First-principles data

formula  space group  case  theory  remark  result  observed
c-silicon  -  -  PET-OMAD-S (machine-learned potential)  -  G_VRH 50.73 GPa; Young's modulus E in the Hill approximation 127.6 GPa; elastic modulus C11 137.4 GPa; elastic modulus C12 63.01 GPa; elastic modulus C44 62.43 GPa; Hill-averaged Poisson ratio 0.258  shear modulus = 64.1 GPa, Young's modulus = 162 GPa, C11 = 165 GPa (diamond, Brillouin scattering of the LA mode), C12 = 64 GPa (cubic, single crystal, 298 K), C44 = 79.62 GPa (diamond, 298 K, p-type, 410 ohm cm, ultrasound), Poisson's ratio = 0.279
RbCr5Te4Se4  C2/m  transition: Curie  PBE force theorem  -  Curie–Weiss temperature from the magnetic force theorem 250 K; energy width of the spin-wave dispersion within the force-theorem approach 69 meV; coefficient D of the long-wavelength magnon dispersion ħω ≈ Dq² from the force theorem 120 meV Å²  -
cesium hexachlorogermanate (Cs₂GeCl₆)  Fm3̄m, no. 225  -  SCAN  doubtful: it includes the strain energy of another functional's geometry  E_form -1.68 eV per atom  formation enthalpy = -1451 kJ/mol (single crystal, 298 K)
K₂MgFeF₆  P4/mmm, no. 123  -  r2SCAN+U  -  magnetization M 0.00 Bohr magnetons per atom  -
LaCu₂  P6/mmm, no. 191  -  DFT (r2SCAN)  -  room-temperature resistivity 19.4 μΩ cm  -
ScGa  P4/mmm, no. 123  -  BEEF-vdW  -  crystallographic density Dx 5.01 g/cm³; N(EF) 0.45 per eV per atom  -
Si₃NbN₄  Pm3̄m, no. 221  -  DFT-PBE  -  frequency of the lowest Γ-point optical mode (negative values denote imaginary frequencies) -336.7 cm^-1  -
Cu₂CoMnS₄  I4̄2m, no. 121  double counting: fixed, kelvin: 600  PBEsol+DMFT at 600 K with a fixed double counting, paramagnetic  -  DMFT gap in the paramagnetic phase 0.0 eV; maximum single-axis long-lived local moment of the paramagnetic phase from DMFT 4.0 μ_B; largest DMFT instantaneous on-site magnetic moment (z component) 4.10 μ_B  -
BaPbTeO6  P-6c2  -  hybrid DFT (HSE06)  -  computed Eg 3.26 eV  -
NpPt₁₅Al₄  P3m1, no. 156  -  DFT (r2SCAN)  -  crystallographic density Dx 17.62 g/cm³; formation energy with respect to competing phases 89 meV atom⁻¹; E_coh per atom 5.88 eV per atom; N(EF) 0.73 per eV per atom  -
ScTiSi  P4/nmm, no. 129  -  DFT-PBE  -  E_form -0.69 eV per atom  -
LiCoNiSn  F-43m  -  DFT (r2SCAN)  -  largest site-resolved magnetic moment 1.50 μ_B; μ0M 0.00 T; Fermi-level spin polarization magnitude 0.0 %; energy of the lowest non-ferromagnetic order relative to the ferromagnetic state -84 meV per magnetic atom  -
CaHfIr₂  Fm3̄m, no. 225  -  DFT-PBE  -  computed Eg 0.00 eV  -
KNd₂CuS₄  Cmcm, no. 63  -  PBEsol, harmonic  -  mean force constant of Cu (PBEsol) 62 N/m  -
AlRuO₄  I4₁md, no. 109  -  DFT (r2SCAN)  -  crystallographic density Dx 5.44 g/cm³; formation energy with respect to competing phases -11 meV atom⁻¹; E_coh per atom 5.53 eV per atom  -
rock-salt rubidium bromide  Fm3̄m, no. 225  -  DFT-PBEsol  -  unit cell dimension a 6.842 Å; crystallographic density Dx 3.429 g/cm³; mean nearest-neighbor separation 3.421 Å; Br–neighbour distance averaged over the 6 closest atoms 3.421 Å  a = 6.87 Å (NaCl structure), density = 3.351 g/cm³ (single crystal, 298 K)
antifluorite magnesium stannide  -  -  DFT-PBE  -  average volume per atom 26.3 Å3/atom  volume = 25.73 Å³/atom (diffraction)
Mg₂TiTcO₆  R3, no. 146  -  r2SCAN+U  -  crystallographic density Dx 4.64 g/cm³; formation energy with respect to competing phases 30 meV atom⁻¹  -
LiCuMnS2  Fdd2  -  DFT (r2SCAN)  -  average volume per atom 17.7 Å3/atom  -
In₄Sb₃N  P4̄3m, no. 215  -  DFT-PBEsol  -  speed of sound (longitudinal, polycrystalline) 3.276 km s⁻¹; transverse elastic wave velocity in the polycrystal 1.185 km s⁻¹; elastic-constant Debye temperature TD 130.8 K  -
AgCoF₅  C2/c, no. 15  -  DFT (r2SCAN)  -  crystallographic density Dx 4.53 g/cm³; formation energy with respect to competing phases 0 meV atom⁻¹; E_coh per atom 3.52 eV per atom  -
Sn₃Si₅  P4̄3m, no. 215  -  DFT-PBEsol  -  average volume per atom 25.0 Å3/atom  -
cancrinite-type SiO₂ at 3 bar and 365 K  -  20% Xe in Kr, desorption at 0.02 bar  Ours   (rVV10)  -  working capacity ΔN 0.566 mmol/g  -
K₃NpMo₂O₁₀  P1̄, no. 2  -  DFT (r2SCAN)  the magnetic order is undecided  largest site-resolved magnetic moment 1.56 μ_B; μ0M 0.00 T; energy of the lowest non-ferromagnetic order relative to the ferromagnetic state 0.0 meV per magnetic atom  -